Calculated properties

1. AlB₂InN₄ (Pm): DFT-PBEsol average volume per atom 9.0 Å³/atom
2. Sr2Nd4Y2Bi4O6Te (I4mm): DFT (r2SCAN) (remark: 4f levels left out) computed bandgap energy 0.00 eV
3. Sc₄Th(1 1 1) surface (Cmmm): DFT (r2SCAN) work function φ 3.48 eV
4. La2Cu5Zn12 (R-3m): DFT (r2SCAN) CIE 1976 lightness 83, CIE a* -1, CIELAB b* 0.00, C* 2
5. Pt₃Te₂ (R3̄m): r2SCAN+D4 G 16 GPa, Young's modulus E 44 GPa
6. BaCoLaO₄ (P2₁2₁2₁): r2SCAN+U net magnetization 0.00 μB per atom
7. B₆MnO₁₈Sr₆Y (P1̄): r2SCAN+U and HSE06 electronic part of the relative permittivity (ε_el) 3.08, phonon contribution to the static permittivity 7.42, index of refraction 1.75, optical anisotropy Δn 0.063, R (below E_g) 0.075, electronic polarisability 38.5 Å³ per formula unit
8. O₇PbTi₃(0 0 1) surface (P2₁/m), terminated by O over O and Ti, from the bulk band edges: DFT (r2SCAN) surface ionisation energy 5.32 eV
9. LaScCu2Sn2 (P-3m1): DFT (r2SCAN) orbital-resolved DOS at E_F for La 5d (eV⁻¹ per La atom) 0.65, orbital-resolved DOS at E_F for La 4f (eV⁻¹ per La atom) 0.040, orbital-resolved DOS at E_F for Sc 3d (eV⁻¹ per Sc atom) 0.68, orbital-resolved DOS at E_F for Cu 3d (eV⁻¹ per Cu atom) 0.089, orbital-resolved DOS at E_F for Sn 5s (eV⁻¹ per Sn atom) 0.007, orbital-resolved DOS at E_F for Sn 5p (eV⁻¹ per Sn atom) 0.17
10. La2NiAlO6 (C2/m): r2SCAN+U electron effective mass 1.70 m_e
11. AuCo₄Nb (F4̄3m): DFT (r2SCAN) Nb magnetic moment -0.64 Bohr magnetons, Co magnetic moment 1.81 Bohr magnetons, Au magnetic moment -0.04 Bohr magnetons
12. dhcp palladium (P6₃/mmc), -1.6% axial strain in the [112̄0] direction: vdW-DF-cx average volume per atom 14.6 Å³/atom [experiment: unstrained Pd (Fm-3m): volume = 14.71 Å³/atom (diffraction)]
13. Ba₂Cl₈KMn (P1̄): r2SCAN+U+rVV10 distance to the convex hull 66 meV/atom, density 3.25 g/cm^3
14. BeGeP₂ (Pmma): DFT (r2SCAN) net magnetization 0.00 μB per atom
15. Ag₂F₆Pd (P4₂/mnm): DFT (r2SCAN) average volume per atom 15.0 Å³/atom
16. S₃SeSn₃ (P2₁/m): HSE06 + SOC intrinsic thermopower at 300 K 32 uV/K, intrinsic thermopower at 600 K 38 uV/K, intrinsic thermopower at 900 K 19 uV/K
17. In2Te5(I) (Cc): r2SCAN+rVV10 density 5.87 g/cm^3, decomposition energy (negative if stable) -11 meV/atom, cohesive energy 2.85 eV atom⁻¹
18. AsKPdS₄ (I4/mcm): r2SCAN+rVV10 shifted to the HSE06 gap computed offset of the absorption onset above the band gap 0.65 eV, energy at which direct absorption first reaches 10 per micrometre 3.42 eV, 589 nm absorption coefficient due to k-conserving transitions 0.00 per μm, limiting efficiency of a 0.5-micrometre-thick solar cell based on the direct absorption spectrum 2.8 %
19. AlScTe₃ (Ama2): r2SCAN and r2SCAN+rVV10 (remark: signs depend on the cell's orientation) ionic contribution to the Pockels coefficient r33 1.00 pm/V, ionic contribution to the Pockels coefficient r23 -1.14 pm/V, ionic contribution to the Pockels coefficient r51 0.05 pm/V, ionic contribution to the Pockels coefficient r42 -0.25 pm/V, ionic contribution to the Pockels coefficient r13 0.88 pm/V
20. S₆Se₂V₅ (C2/m): DFT (r2SCAN) distance to the convex hull 5 meV/atom, cohesive energy 4.70 eV atom⁻¹, density 4.23 g/cm^3
21. Na₂Mg(SeO₄)₂·2H₂O (P1̄), mobile electrons: r2SCAN + SOC maximum power factor divided by relaxation time at 300 K 3.0 ×10¹⁰ W/(m K² s), maximum power factor divided by relaxation time at 600 K 8.3 ×10¹⁰ W/(m K² s), maximum power factor divided by relaxation time at 900 K 15 ×10¹⁰ W/(m K² s)
22. CoGe13Si17P (Pm): DFT (r2SCAN) mean Bader atomic volume of cobalt 17.1 Å^3, mean Bader atomic volume of germanium 22.5 Å^3, mean Bader atomic volume of silicon 19.5 Å^3, mean Bader atomic volume of phosphorus 24.2 Å^3
23. MgRh₅ (R32), -2.4% isotropic strain within the (0001) plane: PET-OMat-S (machine-learned potential) strain energy E_s 18.18 meV/atom, mean biaxial stress (tension positive) -9.550 GPa
24. CaLiO₉P₃ (P1̄): DFT (r2SCAN) electron effective mass for density of states calculations 0.55 m_e, effective DOS N_c (T = 300 K) 1e+19 cm⁻³, energy offset of the second conduction band from the first 1.47 eV, hole eff. mass 9.2 m_e, effective hole mass for density of states calculations 10 m_e, effective valence band density of states (300 K) 7.9e+20 cm⁻³